Simulation summary

When monoclinic In4CrCl7 (indium chromium chloride) (space group C2/m) is calculated with HSE06 hybrid DFT, the calculated band gap is 0.00 eV.

We ran HSE06 hybrid DFT on EuZnCl4 (space group I41/a) and found that its calculated band gap is 3.34 eV.

We ran HSE06 hybrid DFT on cubic Cs2AgLuF6 (cesium silver lutetium fluoride) (space group Fm-3m) and found that its calculated band gap is 5.28 eV.

When Sc6Ni2Ru (space group Immm) is calculated with r2SCAN meta-GGA, the calculated band gap is 0.00 eV.

We ran HSE06 hybrid DFT on tetragonal RbK2PtO4 (rubidium potassium platinum oxide) (space group I-4m2) and found that its calculated band gap is 2.04 eV.

When monoclinic CdHgZn4S4Se2 (space group Cm) is calculated with HSE06 hybrid DFT, the calculated band gap is 1.85 eV.

When tetragonal Ga2GeTe (space group I-42d) is calculated with HSE06 hybrid DFT, the calculated band gap is 1.13 eV.

When monoclinic TlLa2IO8 (space group C2/m) is calculated with HSE06 hybrid DFT, the calculated band gap is 3.12 eV.

When monoclinic C30H34O8 (space group C2) is calculated with HSE06 hybrid DFT, the calculated band gap is 5.41 eV.

When rhombohedral SnGe (tin germanide) (space group R-3m) (at 0.5 GPa) is calculated with r2SCAN meta-GGA, the calculated band gap is 0.00 eV.

In experiments on ZnO (phase not stated), the band gap is 3.35 eV (bulk, listed as optical band gap). When hexagonal ZnO (zinc oxide) (space group P63mc) is calculated with HSE06 hybrid DFT, the calculated band gap is 2.47 eV.

We ran HSE06 hybrid DFT on trigonal Th2N2S (space group P-3m1) and found that its calculated band gap is 2.40 eV.

We ran SG4 on the (10-10) surface of MgPb2Se3 (space group P-3m1) (10.8 Å film) and found that its calculated band gap is 0.68 eV.

We ran HSE06 hybrid DFT on rhombohedral Mg3IrO6 (magnesium iridium oxide) (space group R-3) and found that its calculated band gap is 1.94 eV.

When orthorhombic SrCaCl4 (strontium calcium chloride) (space group Cmmm) is calculated with GW (G₀W₀@r2SCAN), the calculated band gap is 8.68 eV.

When KTlGeTe3 (space group P-1) is calculated with r2SCAN+rVV10, the calculated band gap is 0.56 eV.

When monoclinic Mg3Ge2CN6 (space group C2/m) is calculated with HSE06 hybrid DFT, the calculated band gap is 2.67 eV.

In the lab, unstrained Cu2Te (phase not stated) shows an optical gap of 1.08 eV. We ran mBEEF on orthorhombic Cu2Te (copper telluride) (space group Cmcm) (+1% biaxial strain in the (010) plane) and found that its calculated band gap is 0.00 eV.

When Ca2ScNpN4 (space group P2/m) is calculated with HSE06 hybrid DFT, the calculated band gap is 1.69 eV.

We ran HSE06 hybrid DFT on rhombohedral In2Al3AsSb4 (space group R3m) and found that its calculated band gap is 0.53 eV.

We ran GW (G₀W₀@r2SCAN) on triclinic AlWO4 (aluminum tungsten oxide) (space group P-1) and found that its calculated band gap is 2.09 eV.

When orthorhombic K2Li2TiSe4 (potassium lithium titanium selenide) (space group C222) (+2.25% shear strain between [100] and [001]) is calculated with MS-PBEl, the calculated band gap is 2.19 eV.

When rhombohedral ScInS2 (scandium indium sulfide) (space group R-3m) is calculated with TM, the calculated band gap is 0.32 eV.

When hexagonal-diamond Ge (space group P63/mmc) is calculated with HSE12s, the calculated band gap is 0.46 eV.

When monoclinic GaAl3N3As (space group Cm) (at 4 GPa) is calculated with HSE06 hybrid DFT, the calculated band gap is 0.00 eV.

We ran HSE06 hybrid DFT on cubic BiCoSe (bismuth cobalt selenide) (space group P213) and found that its calculated band gap is 0.82 eV.

In experiments on AgAlO2 (Pna21), the optical gap is 2.95 eV (at an unstated temperature, on a powder). When 2H delafossite AgAlO2 is calculated with GW (G₀W₀@r2SCAN), the calculated band gap is 2.94 eV.

Experiment gives unstrained BN (zincblende, F-43m) a band gap of 6.4 eV (300 K). We ran r2SCAN meta-GGA on c-BN (+2% uniaxial strain along [001], other dimensions held) and found that its calculated band gap is 4.80 eV.

We ran HISS on C15 NbCr2 (space group Fd-3m) and found that its calculated band gap is 0.00 eV.

We ran r2SCAN meta-GGA on orthorhombic CsBa2PuO5 (cesium barium plutonium oxide) (space group Immm) and found that its calculated band gap is 1.08 eV.

We ran revTPSS on Zr2SiC (space group P63/mmc) and found that its calculated band gap is 0.00 eV.

In experiments on LaAlO3 (perovskite), the band gap is 5.6 eV (d-state bandgap). We ran HSE06 hybrid DFT on orthorhombic LaAlO3 (lanthanum aluminum oxide) (space group Imma) and found that its calculated band gap is 5.22 eV.